{"formula": "C₇H₅ONS", "sg": "P2₁", "xc": "r2SCAN+rVV10", "formation energy from the elements [eV atom⁻¹]": -0.10}
{"formula": "YMo₂Al₄", "sg": "I4/mmm", "xc": "r²SCAN", "cell volume per atom [Å3/atom]": 17.2}
{"formula": "La8NiAu2", "sg": "C2/m", "xc": "r²SCAN", "partial DOS of La 5d states at EF per eV and La atom": 0.84, "partial DOS of La 4f states at EF per eV and La atom": 0.11, "partial DOS of Ni 3d states at EF per eV and Ni atom": 0.46, "partial DOS of Au 5d states at EF per eV and Au atom": 0.060}
{"formula": "melt-quenched amorphous 20.8B₂O₃-18.1Y₂O₃-33.3ZrO₂-27.8SiO₂ (mol%)", "xc": "r2SCAN+rVV10", "remark": "a learned potential made the glass", "average Born dynamical charge of boron [e]": 2.28, "average Born dynamical charge of oxygen [e]": -2.03, "average Born dynamical charge of silicon [e]": 3.38, "average Born dynamical charge of yttrium [e]": 3.80, "average Born dynamical charge of zirconium [e]": 4.82}
{"formula": "Sc₃In₂GaN₆", "sg": "P3m1", "case": "shear strain of +1.12% between the [11̄00] and [0001] directions", "xc": "evGW@r2SCAN", "calculated energy band gap [eV]": 2.34}
{"formula": "Rb₄RhO₄", "sg": "I4/m", "xc": "r²SCAN", "density-of-states mass of conduction electrons [mₑ]": 27, "effective conduction band density of states (300 K) [per cm³]": 3.5e+21, "spacing of the two lowest conduction bands in the spin channel of the CBM [eV]": 0.00, "effective hole mass for density of states calculations [mₑ]": 24, "effective valence band density of states (300 K) [per cm³]": 3e+21, "energy offset ΔE to the next same-spin valence band [eV]": 0.06}
{"formula": "V₁₆SiC₄", "sg": "C2/m", "xc": "r²SCAN", "interband ε2 at 3 eV": 20, "interband ε2 at 5 eV": 9.7}
{"formula": "NaAu(IO₃)₄", "sg": "P1", "case": "n-type carriers", "xc": "HSE06 with spin–orbit coupling", "Seebeck coefficient (1e+18 cm⁻³ doping, 900 K) [μV/K]": -763, "Seebeck coefficient (1e+19 cm⁻³ doping, 900 K) [μV/K]": -564, "Seebeck coefficient (1e+20 cm⁻³ doping, 900 K) [μV/K]": -365, "Seebeck coefficient (1e+21 cm⁻³ doping, 900 K) [μV/K]": -158}
{"formula": "KMg₂Cl₅", "sg": "Cmcm", "xc": "r²SCAN", "hole effective mass along the c axis [mₑ]": 0.53, "m*h,a [mₑ]": 35}
{"formula": "amorphous Ta0.8Si0.2O2.4 on 4H-SiC", "xc": "r2SCAN with hybrid band edges", "remark": "a learned potential made the glass", "valence band offset (VBO, barrier for holes) [eV]": 2.281}
{"formula": "MgZn₂O₃", "sg": "Imm2", "case": "antisite Mg on the Zn sublattice, in the growth limit that most favours this defect", "xc": "r2SCAN with HSE06 band edges", "energy of defect formation with the Fermi level at the gap centre [eV]": 0.17}
{"formula": "SnBr₂", "sg": "Pnma", "case": "uniaxial strain ∥ [001]: +3%", "xc": "evGW@r2SCAN", "calculated smallest direct gap [eV]": 3.786, "observed": "unstrained SnBr2 (Pnma): band gap 3.4 eV (powder, 300 K, diffuse reflectance)"}
{"formula": "Ni₃In₄", "sg": "C2/m", "xc": "r²SCAN", "minimum Ni–In interatomic distance [Å]": 2.58}
{"formula": "Mg₂Rh₅P₃", "sg": "Cmc2₁", "xc": "r²SCAN", "minimum Rh–P interatomic distance [Å]": 2.24, "minimum Mg–P interatomic distance [Å]": 2.53, "minimum Mg–Rh interatomic distance [Å]": 2.72}
{"formula": "(010) YCo₃P₂ surface", "sg": "Pmmn", "case": "outermost layer half a layer of Co, subsurface YCo₃P₂", "xc": "r²SCAN", "work function [eV]": 4.03}
{"formula": "C7H11ClN2O2S", "sg": "P-1", "xc": "r2SCAN+rVV10", "electron effective mass m* [mₑ]": 21.00}